First-principles data

Ni (space group Fm-3m); r2SCAN+D3; spin magnetic moment of Ni 0.80 μB; vs lab value: ordered moment = 0.62 μB (for Ni, neutron scattering)